DFT-r2SCAN predicts that tetragonal ordered Mg0.4Cd0.6Se (I-4m2, no. 119) has a formation energy per atom of -1.04 eV per atom.
DFT-r2SCAN gives orthorhombic K2ZnO2 (Ibam, no. 72) a mean K on-site force constant of 48 N/m, a mean Zn on-site force constant of 177 N/m and a mean O on-site force constant of 116 N/m.
r2SCAN+rVV10 predicts that monoclinic CsPTeSe3 (C2/m, no. 12) has a hull distance of 10 meV/atom, an E_coh of 3.04 eV per atom, a mass density of 4.59 g/cm³ and a formation energy per atom including spin-orbit coupling of -0.553 eV per atom.
DFT-r2SCAN predicts that tetragonal Ti2Ag (I4/mmm, no. 139) (at 600 K) (remark: metallic, and in good metals electrons carry most of the heat; by r2SCAN, their part is 33 W/(m K) at 300 K; the lattice part leaves out scattering by electrons, so may be too high) has a lattice contribution to the thermal conductivity of 4.5 W m-1 K-1, a lattice contribution to thermal conductivity in the isotopically pure limit of 4.6 W m-1 K-1, a polycrystalline lattice thermal conductivity (100 nm grain size) of 3.8 W m-1 K-1, a lattice thermal diffusivity αL of 1.9 mm²/s, a heat capacity at constant volume (Cv) of 2.38 MJ/(m³ K) and a Cv-weighted anharmonic phonon linewidth as % of frequency of 3.0.
r2SCAN+rVV10 predicts that a La10Si8O3(10-10)/CaAl4O7(100) junction (remark: this method failed a lab check: work of separation) has a work of interfacial separation of 1.24 J/m2.
r2SCAN+rVV10 with HSE06 band edges gives the Sc(10-10)/single-layer ZrNCl contact (remark: the sheet didn't stay whole; this method failed a lab check: a barrier's change between two contacts, against spectra) a barrier height ΦBn of -0.268 eV and a barrier height ΦBp of 3.15 eV.
DFT-HSE06 predicts that the point defect P_Nb in ferroelectric LiNbO3 has a (4+/2+) level relative to the valence band maximum of 1.50 eV, a (4+/2+) level's depth below the conduction band minimum of 3.63 eV, a (2+/0) level relative to the valence band maximum of 1.90 eV and a (2+/0) level's depth below the conduction band minimum of 3.22 eV.
B3LYP predicts that delta-CsPbI3 has a formation energy per atom of -1.21 eV per atom. In the lab, it shows a formation enthalpy of -538.9 kJ/mol, or -1.117 eV/atom (solution calorimetry in DMSO).
HSE06 with spin–orbit coupling gives InxAl1−xAs (x = 0.4375)/InxGa1−xAs (x = 0.5), strained to InP (001) a CBO (In0.5Ga0.5As relative to In0.4375Al0.5625As) of -0.584 eV, a VBO (In0.4375Al0.5625As relative to In0.5Ga0.5As) of -0.292 eV, a theoretical bandgap of In0.4375Al0.5625As of 1.53 eV and a theoretical bandgap of In0.5Ga0.5As of 0.652 eV.
r2SCAN+rVV10 predicts that monoclinic C5H6O4S3 (C2/c, no. 15) has a pressure coefficient of the band gap dE_g/dP of -101 meV/GPa, a theoretical volumetric deformation potential of the energy gap of 1.78 eV and a bulk modulus (K) of 17.6 GPa.
DFT-r2SCAN predicts that tetragonal BaSmCuO2(BO3) (P4bm, no. 100) has an electron effective mass mn* (density of states) of 1.8 m_0, an electron effective density of states (Nc) at 300 K of 6.1e+19 cm⁻³, an energy of the next same-spin conduction band above the lowest conduction band of 3.49 eV, a mh* of 0.58 m_0, a hole density-of-states effective mass of 2.4 m_0 and an effective density of states for holes at T = 300 K of 9.2e+19 cm⁻³.
DFT-r2SCAN gives B2 MnNi (Pm-3m, no. 221) a modulus of rigidity of 69.7 GPa, a Young modulus of 181 GPa, a ν of 0.30, a mass density of 7.57 g/cm³, a bulk modulus (K) of 151 GPa and a universal anisotropy of 3.1.